Crystal  Symmetry  Functional  Remark  Result  expt.
hexagonal Sr<sub>10</sub>Bi<sub>3</sub>Sb<sub>3</sub>  P-62m  r²SCAN+rVV10  -  elastic tensor component C<sub>11</sub> 81.2 GPa; elastic tensor component C<sub>12</sub> 20.6 GPa; elastic tensor component C<sub>13</sub> 15.3 GPa; elastic tensor component C<sub>33</sub> 43.4 GPa; elastic tensor component C<sub>44</sub> 17.2 GPa  -
monoclinic K<sub>2</sub>Sn<sub>2</sub>S<sub>5</sub>  C2/c  r²SCAN+rVV10 shifted to the HSE06 gap  -  refractive index n<sub>b</sub> at 589 nm 2.43; refractive index n for 589 nm light polarised nearly normal to the b–c plane 2.43; refractive index (589 nm, 5° from c) 2.64  -
orthorhombic La<sub>2</sub>Cu<sub>3</sub>Si  Fmmm  DFT (r2SCAN)  metallic, and in good metals electrons carry most of the heat  B/G 3.43; P-wave velocity V<sub>P</sub> 4.08 km/s; transverse sound velocity 1.87 km/s; mean sound velocity v<sub>m</sub> 2.11 km/s; Debye temperature 227 K; minimum lattice thermal conductivity 0.57 W/mK  -
VCu3  Pm-3m  SCAN  -  heat of formation 0.16 eV atom⁻¹  -
triclinic C<sub>9</sub>H<sub>24</sub>CoNP<sub>2</sub>S  P-1  r²SCAN+rVV10  -  magnitude of C<sub>Q</sub>(Co) 48.2 MHz; highest nuclear quadrupole resonance frequency of cobalt 9.96 MHz; V<sub>zz</sub> at the S nucleus 22.1 ×10²¹ V/m²; sulfur electric field gradient (EFG) asymmetry parameter 0.42; magnitude of C<sub>Q</sub>(S) 37.0 MHz; highest nuclear quadrupole resonance frequency of sulfur 19.0 MHz  -
α-indium(I) chloride  P2<sub>1</sub>3  vdW-DF3-opt2  -  volume per atom 28.7 A^3/atom  volume 29.56 Å³/atom (diffraction)
AgInCl5  #15  r²SCAN+rVV10  -  effective electron mass at 12° to the c direction 10 m_0; electron effective mass along [010] 11 m_0; m<sub>n</sub>* at 12° to the bc-plane normal 34 m_0  -
silver subfluoride (10-10) on top of indium monoselenide (0001) (P6<sub>3</sub>/mmc)  -  r²SCAN+rVV10 with HSE06 band edges  this method failed a lab check: a barrier's change between two metals on one substrate  E<sub>c</sub> − E<sub>F</sub> at the interface -0.23 eV; E<sub>F</sub> − E<sub>v</sub> at the interface 1.35 eV  -
orthorhombic lanthanum hafnate  Ama2  DFT (r2SCAN)  -  volume per atom 14.1 A^3/atom  -
Cs2RbAlAs2  Ibam  r²SCAN+rVV10  -  E_above_hull 1 meV/atom; E<sub>coh</sub> 2.72 eV atom⁻¹; ρ 4.15 g/cm3  -
tetragonal Au<sub>5</sub>AgP  P4/mmm  PET-OMat-S (machine-learned potential)  without LO-TO splitting  highest optical phonon frequency at Γ 177 cm^-1  -
Cs2PaMo3O12  R-3m  DFT (r2SCAN)  -  mean Mo spin moment together with the spin it induces in its surroundings 0.31 μB  -